{"formula": "Cu2Sn2Sr", "sg": "C2/m", "case": "(20-1) surface plane, slab: large", "xc": "RPBE", "remark": "relaxed again to a volume 9% larger than its try's", "DFT-RPBE adsorption energy E_ads of S [eV]": -1.75}
{"formula": "Mn2N", "sg": "P-31m", "case": "spins up-up-down", "xc": "PBEsol", "mean atomic volume [A^3/atom]": 9}
{"formula": "Cl4CsMnNa", "sg": "P21/m", "xc": "r2SCAN+U+rVV10", "hole eff. mass (b direction) [m_e]": 0.85}
{"formula": "Rb2SSb2Se3", "sg": "P1", "case": "selenium vacancy (V_{Se}), site 1a at 0.93 0.46 0.93", "xc": "r2SCAN+rVV10 with HSE06 band edges", "remark": "further charges may be stable", "no. of unpaired electrons for defect charge +2": 0.00, "no. of unpaired electrons for defect charge +1": 1, "no. of unpaired electrons for defect charge 0": 0.00}
{"formula": "Ca2MgSb2", "sg": "Cmc21", "case": "n-type conduction", "xc": "r2SCAN + SOC", "remark": "The undoped crystal's own electrons and holes change the coefficient by 10 μV/K or more up to 10¹⁸ per cm³ at 900 K, and the second set's often at heavier doping and lower temperature too. Those values hang on the gap, and on giving electrons and holes the same relaxation time. r2SCAN usually makes a gap too narrow. HSE06 gives these bands a gap of 0.85 eV", "Seebeck coefficient at 300 K and a carrier concentration of 1e+18 cm⁻³ [μV/K]": -392, "Seebeck coefficient at 300 K and a carrier concentration of 1e+19 cm⁻³ [μV/K]": -202, "Seebeck coefficient at 300 K and a carrier concentration of 1e+20 cm⁻³ [μV/K]": -63}
{"formula": "CuNiPd6", "sg": "C2/m", "xc": "r²SCAN", "mean atomic volume [A^3/atom]": 14}
{"formula": "Li2MnI4", "sg": "I-42m", "xc": "HSE06", "computed lowest direct bandgap [eV]": 4.50, "computed E_g (with SOC) [eV]": 4.27}
{"formula": "CoCu2Sc4", "sg": "Cmmm", "xc": "r²SCAN", "logarithmic derivative of the magnetic moment with respect to volume": 1.86, "incompressibility K [GPa]": 80.4}
{"formula": "AlCu6Y2", "sg": "P-3m1", "xc": "r²SCAN", "computed band gap E_g [eV]": 0.0}
{"formula": "Ge2Ni6Si", "sg": "P-62m", "xc": "PET-OMat-S (machine-learned potential)", "shear modulus (VRH average) [GPa]": 38.09, "Young's modulus E in the Hill approximation [GPa]": 104.9, "elastic constant C11 [GPa]": 269.9, "elastic constant C12 [GPa]": 129.2, "elastic constant C13 [GPa]": 166.4, "elastic constant C33 [GPa]": 145.1}
{"formula": "L12 MnNi3", "case": "+2% uniaxial strain along [110]", "xc": "LDA (VWN)", "average DOS within approximately ±0.2 eV of the Fermi level [states/eV per atom]": 1.287, "average v_F [10⁵ m/s]": 2.161, "spin polarisation of the electronic states near the Fermi level [%]": 14.19, "highest spin moment of any atom [Bohr magnetons]": 2.988, "experiment": "unstrained MnNi3 (Pm-3m): ordered moment = 3.5 μB (for Mn, neutron diffraction)"}
{"formula": "Cl6Rb3Y", "sg": "C2/c", "xc": "r2SCAN+rVV10", "computed lowest direct bandgap [eV]": 5.50}
{"formula": "CuMg4Pd", "sg": "I422", "xc": "r²SCAN", "bare plasma frequency ω_pl [eV]": 6.71, "√⟨v_F²⟩ [×10⁵ m/s]": 9.30, "bulk resistivity × electron mean free path [×10⁻¹⁶ Ω m²]": 10.7, "lowest plasma frequency ω_p [eV]": 6.18, "largest principal plasma frequency [eV]": 6.95, "product of resistivity and electron mean free path along the most favourable axis [×10⁻¹⁶ Ω m²]": 10.4}
{"formula": "alpha-quartz O2Si", "sg": "P3221", "case": "copper-carbon pair (Cu_{i}–C_{Si})", "xc": "HSE06", "remark": "C_Si–Cu_i(-3) can rearrange into a lower defect; the host may rearrange around C_Si–Cu_i(-3); some electrons of C_Si–Cu_i(-3) may be the host's own; C_Si–Cu_i(-3) may not be converged; C_Si–Cu_i can rearrange into a lower defect; shallow levels aren't counted", "lowest stable charge state [e]": -3}
{"formula": "monolayer MoS2 on Td-WTe2", "xc": "r2SCAN+rVV10 with HSE06 band edges", "remark": "this method failed a lab check: a barrier's change between two contacts, against spectra", "n-type SBH [eV]": 0.464, "p-type SBH [eV]": 1.61}
{"formula": "BaSnTe2", "sg": "R-3m", "xc": "PBEsol", "lowest zone-centre optic mode frequency (negative when imaginary) [cm-1]": 55.03}